The ionization potential of Sr is 5.69 eV. The ionization potential of the Cu atom is 7.73 eV. In the gas phase, Rb has an ionization potential of 4.18 eV as a free atom. The element Eu has an ionization potential of 5.67 eV.